First-principles data

Ba2MnBr6 [P2_1/c, #14] by r2SCAN+U+rVV10 → volume 32.1 Å³/atom
Cs3AuTe2 [R-3c, #167] by r2SCAN+rVV10 → volume 50.7 Å³/atom
C15H11NO [P-1, #2] by r2SCAN+rVV10 → volume 9.1 Å³/atom
MnV2Se4 [C2/m] by r²SCAN → volume 20.1 Å³/atom
Ca3Zn2Sb4 [C2/m, #12] by r2SCAN+rVV10 → volume 26.6 Å³/atom
C13H9F2NO [P-1, #2] by r2SCAN+rVV10 → volume 9.1 Å³/atom
C16H20S2 [P-1, #2], at 2 GPa by r2SCAN+D3(BJ)-ATM → volume 8.2 Å³/atom
Si3GeC4 [P-43m, #215] by GFN1-xTB (tight binding) → volume 11.5 Å³/atom
(N3S4)(NO3) [P21/c] by rev-vdW-DF2 → volume 16.0 Å³/atom; vs experiment: volume 16.30 Å³/atom (diffraction)
InGa5B2Sb8 [R3m, #160] by r2SCAN+SOC → volume 26.9 Å³/atom
anti-K2NiF4-type Ca4P2O by PET-OMAD-S (machine-learned potential) → volume 21.1 Å³/atom
rock-salt sodium bromide [Fm-3m, #225], at 1.5 GPa by PBEsol+D3(BJ) → volume 23.4 Å³/atom; vs experiment: NaBr (Fm-3m) at ambient pressure: volume 26.65 Å³/atom (305 K, diffraction)